formula & space group & case & lab value & functional & remark & result \\
\hline
Zr$_{2}$Pt$_{2}$InSb & I$\bar{4}$2d & 121Sb Mössbauer spectrum & - & r²SCAN & - & antimony isomer shift referenced to InSb 2.16 mm/s; Sb quadrupole coupling constant -0.82 mm/s; V$_{zz}$(Sb) 1.86 ×10²¹ V/m²; EFG asymmetry (Sb) 0.00 \\
amorphous Al$_{23.9}$Si$_{14.6}$O$_{54.1}$N$_{7.4}$ & - & - & - & r2SCAN+rVV10 & a learned potential made the glass & density (d) 2.851 g/cm3; E-modulus 123.484 GPa; cation coordination number (mean) 4.304; average bond length d$_{avg}$ 1.757 angstrom; formation energy -2.834 eV atom⁻¹ \\
Ca$_{5}$In$_{2}$P$_{6}$ & Pbam & at T = 300 K & - & r²SCAN & - & intragrain lattice thermal conductivity along a for a grain size of 100 nm 1.5 W m-1 K-1; lattice thermal conductivity along the b axis within a single 100 nm grain 1.5 W m-1 K-1; lattice thermal conductivity along the c axis within a single 100 nm grain 3.0 W m-1 K-1 \\
Rh$_{3}$CuNi$_{4}$ & P4/mmm & - & - & MACE-MPA-0 (machine-learned potential) & - & frequency of the lowest Γ-point optical mode (negative values denote imaginary frequencies) 72.21 1/cm \\
ε-Ag$_{3}$Sn & - & - & - & r²SCAN & - & optical dielectric constant (real part, 633 nm) -5.6; imaginary part of the dielectric constant at a wavelength of 633 nm 25 \\
TiNbGe & P4/nmm & - & - & r²SCAN & - & V$_{zz}$(Ti) -0.97 ×10²¹ V/m²; EFG asymmetry (Ti) 0.20; absolute value of eQV_zz/h at the titanium nucleus 5.77 MHz; highest ν$_{NQR}$(Ti) 1.23 MHz; V$_{zz}$(Nb) -7.66 ×10²¹ V/m²; EFG asymmetry (Nb) 0.01 \\
Ca6Ag2S & P21/c & - & - & r²SCAN & - & g(E$_{F}$) 0.70 per eV per atom \\
LaPdInGa$_{2}$ & I$\bar{4}$m2 & - & - & HSE06 & - & near-Fermi-level density of states (DOS, window half-width ≈ 0.2 eV) 0.337 states/eV per atom \\
La3SbO3 & C2/m & at 600 K & - & r²SCAN & - & size of cubic forces relative to harmonic forces in per cent for classical thermal motion 23; percent 4-phonon contribution to τ⁻¹ of heat-carrying phonons 12; coherence contribution to lattice thermal conductivity in percent 22 \\
Ba2Mg17 & R-3m & - & - & r²SCAN & - & Ba-projected ⟨ω$_{ph}$⟩ 75 1/cm; Mg-projected ⟨ω$_{ph}$⟩ 173 1/cm \\
NaCl-type plutonium antimonide & - & - & - & r2SCAN+rVV10 & - & absolute value of the spin moment μ$_{S}$ at the Pu site (SOC included) 4.81 μ_B \\
P-3m1 Tm2O2S(0001) on I4/mcm SrS2(100) & - & - & - & r2SCAN+rVV10 with HSE06 band edges & 4f levels left out & valence band lineup (Tm$_{2}$O$_{2}$S measured from SrS$_{2}$) -1.38 eV; conduction band lineup (Tm$_{2}$O$_{2}$S measured from SrS$_{2}$) 0.38 eV \\
ordered Cs$_{1.5}$Na$_{0.5}$ZnF$_{4}$ & P$\bar{3}$m1 & - & - & r²SCAN & - & energy above the convex hull 39 meV per atom; E$_{coh}$ 3.74 eV atom⁻¹; theoretical density 4.33 g/cm3 \\
YPdGa & P$\bar{6}$m2 & - & - & r²SCAN & - & NN Pd–Ga separation 2.54 angstrom; NN Y–Ga separation 3.12 angstrom \\
Sr$_{4}$SiP$_{4}$ & P4$_{2}$/nmc & - & - & r2SCAN+rVV10 & - & in-plane (ab) hole effective mass 0.91 mₑ; hole effective mass along [001] 4.6 mₑ \\
(2 0 1) LiGdAg3Ir3(SO4)8 surface & C2, No. 5 & - & - & r²SCAN & may be polar & surface energy 0.6 J/m2 \\
B19 VPt & - & uniaxial strain ∥ [100]: +1.2% & - & PBEsol+DMFT & - & largest paramagnetic-state d-shell local moment at long times 0.536 μ_B; max. d-shell μ$_{inst}$ 1.983 μ_B; quasiparticle mass renormalization 1.528 \\
D019 Fe3Ga & P63/mmc & +0.8% biaxial strain in the (10-10) plane & unstrained Fe3Ga (Pm-3m): volume = 12.67 Å³/atom (diffraction) & PBEsol & - & atomic volume 12 Å³/atom \\
MgBeHg4S6 & Cm & - & - & LDA & - & hole effective mass (harmonic mean over directions) 0.259 mₑ \\
CaAuGaAl2 & I4mm & - & - & MS2 & - & near-Fermi-level density of states (DOS, window half-width ≈ 0.2 eV) 0.330 states/eV per atom \\
Sc$_{3}$Zr$_{2}$N$_{4}$ & R$\bar{3}$m & - & - & r²SCAN & - & width of the hyperbolic region 0.26 eV; average interband contribution to Im(ε) in the 800–2500 nm range 25 \\
V$_{2}$O$_{3}$F & Amm2 & - & - & r2SCAN+U & - & formation energy -2.7 eV atom⁻¹ \\
Ta5VSb2 & P-4m2 & - & - & r²SCAN & - & optical dielectric constant (real part, 633 nm) 7.3; imaginary part of the dielectric constant at a wavelength of 633 nm 28 \\
needle-like SrHfSe3 & Pnma & - & - & r2SCAN+rVV10 & - & mean atoms-in-molecules (AIM) basin volume for Sr 19.1 Å³; mean atoms-in-molecules (AIM) basin volume for Hf 13.2 Å³; mean atoms-in-molecules (AIM) basin volume for Se 31.6 Å³ \\
TiW & P2$_{1}$/m & - & - & r²SCAN & - & optical dielectric constant (real part, 633 nm) 0.82; imaginary part of the dielectric constant at a wavelength of 633 nm 19 \\
Ba$_{3}$YRu$_{2}$O$_{9}$ & P6$_{3}$/mmc & - & - & r2SCAN shifted to the HSE06 gap & - & long-wavelength limit of the optical refractive index n$_{∞}$ 2.43; clamped-ion dielectric permittivity ε(∞) 5.90; index of refraction n for 589 nm light 2.31; static electronic birefringence 0.340; double refraction for 589 nm light 0.785; absorption threshold for vertical transitions at α = 1 μm⁻¹ 1.72 eV \\
ZrFe3Ge2 & P63/mmc & - & - & r²SCAN & - & V$_{zz}$(Zr) -4.57 ×10²¹ V/m²; EFG asymmetry (Zr) 0.00; absolute value of eQV_zz/h at the zirconium nucleus 19.5 MHz; highest ν$_{NQR}$(Zr) 5.84 MHz; V$_{zz}$(Ge) 3.69 ×10²¹ V/m²; EFG asymmetry (Ge) 0.00 \\
Co3PdNi4 & C2/m & +2% biaxial strain in the (100) plane, other dimensions held & - & PBEsol & - & magnetic moment 1.0 μB/atom \\
Sc$_{2}$Co & I4/mcm & - & volume = 19.04 Å³/atom (diffraction) & r²SCAN & - & atomic volume 19 Å³/atom \\
ordered InAs$_{0.25}$P$_{0.75}$ & Amm2 & - & - & HSE06 + SOC & - & thermoelectric power of the undoped crystal at 600 K with density-of-states scattering -876 uV/K; thermoelectric power of the undoped crystal at 900 K with density-of-states scattering -575 uV/K \\
ordered Cd$_{0.5}$Zn$_{0.5}$Te & Cm & hole carriers & - & r2SCAN + SOC & - & Seebeck coefficient at 600 K and a carrier concentration of 1e+18 cm⁻³ 554 uV/K; Seebeck coefficient at 600 K and a carrier concentration of 1e+19 cm⁻³ 359 uV/K; Seebeck coefficient at 600 K and a carrier concentration of 1e+20 cm⁻³ 179 uV/K; Seebeck coefficient at 600 K and a carrier concentration of 1e+21 cm⁻³ 59 uV/K \\
NpV2O6 & C2/m & - & - & r2SCAN+U & - & energy above the convex hull 13 meV per atom; theoretical density 6.82 g/cm3 \\